DFT results

We ran r2SCAN on magnesium hydrogen selenite (P21/c) (T = 300 K) and found that its phonon thermal conductivity (κph) is 3.0 W/mK, its kL (no isotope scattering) is 3.1 W/mK, its κ_lat (grain size 100 nm) is 2.4 W/mK, its thermal diffusivity due to phonons is 1.4 mm²/s, its isochoric heat capacity Cv is 2.21 MJ/(m³ K) and its heat-capacity-weighted anharmonic phonon linewidth as a percentage of frequency is 3.2.

We ran r2SCAN on Fe3Au2 (I4/mmm) and found that its avg. Bader charge (Fe) is 0.29 e and its avg. Bader charge (Au) is -0.43 e.

When Pt6Pd2Rh (C2/m) is calculated with r2SCAN, the orbital-resolved DOS at EF for Rh 4d (eV⁻¹ per Rh atom) is 1.59, the orbital-resolved DOS at EF for Pd 4d (eV⁻¹ per Pd atom) is 0.94 and the orbital-resolved DOS at EF for Pt 5d (eV⁻¹ per Pt atom) is 1.05.

We ran PET-OMat-S (machine-learned potential) on ZnRhCa2O6 (C2/m) (remark: without LO-TO splitting) and found that its highest phonon wavenumber at q = 0 (without LO–TO splitting) is 649 cm-1.

When Sn3Cd2O8 (C2/m) is calculated with r2SCAN, the electron DOS mass mde is 0.25 m_e, the effective density of states at the conduction band edge at 300 K is 3e+18 cm^-3, the splitting between the lowest and second-lowest conduction bands is 4.27 eV, the hole effective mass is 2.5 m_e, the hole density-of-states effective mass is 5.7 m_e and the Nv at 300 K is 3.4e+20 cm^-3.

We ran PET-OMat-S (machine-learned potential) on HfTi3O8 (Cm) (-2% biaxial strain in the (001) plane) and found that its V/N is 12.1 Å^3/atom.

We ran r2SCAN with HSE06 band edges on N_i in orthorhombic zinc germanium nitride (Pna21) and found that its unpaired electron count at charge +2 is 1, its unpaired electron count at charge +1 is 0.00, its unpaired electron count at charge 0 is 1 and its unpaired electron count at charge -1 is 0.00.

We ran r2SCAN on CaFe2O4-type strontium indate and found that its calculated minimum direct band gap is 2.64 eV. Experimentally, SrIn2O4 (Pnma) has a band gap of 3.67 eV (orthorhombic, powder, diffuse reflectance).